When Y2PdCu (space group P4/mmm) is calculated with r2SCAN, the E above hull is 41 meV/atom, the E_coh is 4.61 eV atom⁻¹, the electronic density of states at the Fermi level N(EF) is 0.69 per eV per atom, the Sommerfeld constant without mass enhancement is 6.56 mJ/(mol K²) and the density is 6.84 g/cm3.
When ScAg2Zn (space group F-43m) is calculated with r2SCAN, the E above hull is 85 meV/atom, the E_coh is 3.01 eV atom⁻¹, the electronic density of states at the Fermi level N(EF) is 0.65 per eV per atom, the Sommerfeld constant without mass enhancement is 6.16 mJ/(mol K²) and the density is 7.77 g/cm3.
When the (11-20) surface of Hf2ZrTiN4 (space group R-3m) (7.9 Å film) is calculated with PBEsol+DMFT, the γ is 9.344 mJ/(mol K²).
We ran r2SCAN on Pr2TiO5 (space group Pnma) and found that its entropy of lattice vibrations at 50 K is 11.2 J/(mol K), its entropy of lattice vibrations at 100 K is 42.4 J/(mol K), its entropy of lattice vibrations at 200 K is 109.6 J/(mol K), its entropy of lattice vibrations at 298 K is 167.2 J/(mol K), its entropy of lattice vibrations at 600 K is 288.8 J/(mol K) and its entropy of lattice vibrations at 1000 K is 386.4 J/(mol K).
When CrIr2 (space group P-62m) is calculated with PBEsol+DMFT, the γ is 7.851 mJ/(mol K²).
When Ca2RhAu (space group P4/mmm) is calculated with r2SCAN, the E above hull is 80 meV/atom, the E_coh is 3.81 eV atom⁻¹, the electronic density of states at the Fermi level N(EF) is 0.26 per eV per atom, the Sommerfeld constant without mass enhancement is 2.44 mJ/(mol K²), the density is 7.34 g/cm3 and the formation energy with SOC is -0.550 eV atom⁻¹.
We ran r2SCAN on SrPd3O6 (space group Cmmm) and found that its Cv(50 K) is 24 J/(mol K), its Cv(100 K) is 70 J/(mol K), its Cv(200 K) is 146 J/(mol K), its Cv(298 K) is 189 J/(mol K), its Cv(600 K) is 231 J/(mol K) and its Cv(1000 K) is 243 J/(mol K).
When TiTa2C3 (space group Immm) is calculated with r2SCAN, the entropy of lattice vibrations at 50 K is 6.0 J/(mol K), the entropy of lattice vibrations at 100 K is 27.0 J/(mol K), the entropy of lattice vibrations at 200 K is 70.2 J/(mol K), the entropy of lattice vibrations at 298 K is 108.6 J/(mol K), the entropy of lattice vibrations at 600 K is 195.0 J/(mol K) and the entropy of lattice vibrations at 1000 K is 267.6 J/(mol K).
We ran r2SCAN on La3AuO6 (space group P2/m) and found that its entropy of lattice vibrations at 50 K is 23 J/(mol K), its entropy of lattice vibrations at 100 K is 74 J/(mol K), its entropy of lattice vibrations at 200 K is 172 J/(mol K), its entropy of lattice vibrations at 298 K is 249 J/(mol K), its entropy of lattice vibrations at 600 K is 406 J/(mol K) and its entropy of lattice vibrations at 1000 K is 530 J/(mol K).
When RbCl (space group R3m) is calculated with PBEsol, the entropy at 298.15 K is 95.10 J/(mol K). When RbCl (B1, Fm-3m) is measured, the standard entropy is 95.9 J/(mol K) (298.15 K).
We ran PBEsol + SOC on Ta2Se (space group P4/nmm) and found that its ΔSC is 0.55 meV, its relative width of the superconducting gap distribution is 43 %, its superconducting London penetration depth is 110 nm, its coherence length in the superconducting state is 49 nm, its γ (with electron-phonon mass enhancement) is 9.1 mJ/(K² mol of formula units) and its total DOS at the Fermi level (both spins) is 0.76 per eV per atom. In experiments on it, the Sommerfeld coefficient is 12.39 mJ/(mol K²) (from the low-temperature heat capacity, on a polycrystal).
We ran r2SCAN on Pt5Ga3 (space group Cmmm) and found that its E above hull is 23 meV/atom, its E_coh is 5.20 eV atom⁻¹, its electronic density of states at the Fermi level N(EF) is 0.31 per eV per atom, its Sommerfeld constant without mass enhancement is 5.92 mJ/(mol K²), its density is 16.54 g/cm3 and its formation energy with SOC is -0.549 eV atom⁻¹.
We ran PBEsol+DMFT on Ti (space group Im-3m) and found that its γ is 7.075 mJ/(mol K²). When Ti (hcp, P63/mmc) is measured, the Sommerfeld coefficient is 3.35 mJ/(mol K²) (specific heat).
When Ag2ZnSiSe2S2 (space group C2) is calculated with harmonic phonons in HSE06 (as a correction to r2SCAN's), the lattice vibrational entropy at 298 K from HSE06 harmonic phonons is 289.6 J/(mol K), the HSE06 harmonic constant-volume heat capacity CV at 298 K is 182.4 J/(mol K), the upper edge divided by lower edge of the lowest-frequency gap in the HSE06 phonon spectrum (set to 1 without a gap) is 1.08, the highest Γ-point phonon frequency without LO-TO splitting (HSE06) is 499 cm⁻¹, the largest imaginary phonon frequency (HSE06, given as negative, 0 if none) is 0 cm⁻¹ and the lowest zone-center optical phonon frequency (HSE06, imaginary shown as negative) is 48 cm⁻¹.
We ran r2SCAN on Ca3AgAu2In3 (space group P-62m) and found that its E above hull is 4 meV/atom, its E_coh is 3.23 eV atom⁻¹, its electronic density of states at the Fermi level N(EF) is 0.49 per eV per atom, its Sommerfeld constant without mass enhancement is 10.44 mJ/(mol K²), its density is 7.47 g/cm3 and its formation energy with SOC is -0.667 eV atom⁻¹.
When Fe2Zn (space group I4_1/amd) is calculated with r2SCAN, the E above hull is 22 meV/atom, the E_coh is 3.59 eV atom⁻¹, the electronic density of states at the Fermi level N(EF) is 0.42 per eV per atom, the Sommerfeld constant without mass enhancement is 2.94 mJ/(mol K²) and the density is 7.99 g/cm3.